Calculated properties

AgCo2Ta [P4/mmm] was studied in MACE-MPA-0 (machine-learned potential), where its lowest optical phonon frequency at Γ (imaginary shown as negative) equals 106.1 cm⁻¹.
Within r²SCAN, rocksalt indium monotelluride is found to have an a of 6.232 Å. In the lab, it shows a = 6.177 Å (298 K).
ordered In0.2Ga0.4Al0.4Sb0.4As0.6 [Cm] was studied in PBE (remark: doubtful: the gap is so narrow that the bands may be inverted), where its orientationally averaged effective hole mass (harmonic average) equals 0.052 mₑ.
NaLaZr2O6 [Imm2] was studied in the RPA on the volume (on PBEsol's orbitals), where its RPA equilibrium volume equals 13.50 Å3/atom.
Within SevenNet-l3i5+D3(BJ) (machine-learned potential), a 2D sheet of MoSTe [P6_3mc] (2-layer) is found to have a cleavage energy of 0.59 J/m².
Within EAM (force field), AlTi [P63/mmc] is found to have a volume of 17.5 Å3/atom.
Within LDA, Ge2S5Sc2 [P-3m1] is found to have an incompressibility of 54 GPa.
Within HSE06, potassium fluoroformate (KCO2F) [Cm] is found to have a computed direct gap E_g^dir of 7.09 eV, a density of 2.09 g/cc and a formation energy with respect to competing phases of 21 meV atom⁻¹.
Zr6Fe7In16 [I4/mmm] was studied in PBE, where its maximum spin magnetic moment on a single atom equals 2.290 μ_B.
Within PET-OMAD-S (machine-learned potential), Br3FRb4 [Pm-3m] is found to have a volume of 37.0 Å3/atom.
VNiB3 [Cmcm] (element: Ni) was studied in r²SCAN, harmonic, where its lowest optical phonon frequency ω_opt(Γ) in r2SCAN (< 0 if imaginary) equals 155 cm⁻¹, its r2SCAN wavenumber of the highest optical mode at Γ excluding the non-analytical term equals 942 cm⁻¹, its lowest wavenumber of the cell-doubling phonons calculated with r2SCAN (negative if imaginary) equals 86 cm⁻¹, its most negative vibrational frequency with the r2SCAN meta-GGA (0 if all frequencies are real) equals 0 cm⁻¹, its highest r2SCAN phonon frequency equals 952 cm⁻¹ and its mode-averaged phonon frequency ω_avg from the r2SCAN meta-GGA equals 482 cm⁻¹.
Within PBEsol, TiPtSi [F-43m] is found to have a volume of 16.6 Å3/atom.
Within PBE, CaMg2Tb2 [I4/mmm] is found to have a volume of 29.8 Å3/atom.
Within r²SCAN+rVV10, Sr3CaO4 [Cmmm] is found to have a density of 4.71 g/cc, a formation energy with respect to competing phases of 27 meV atom⁻¹ and an E_coh of 5.51 eV per atom.
FGeI3 [R3m] was studied in r²SCAN+rVV10, where its ΔE_f equals -0.84 eV per atom.
Within band-to-band tunnelling in the simulated diode, from HSE06-matched PBE bands, a 1 µm InP film with a doping density of 1 × 10^15 cm^-3 is found to have a log10 of the tunneling current density at breakdown of -14 A/cm².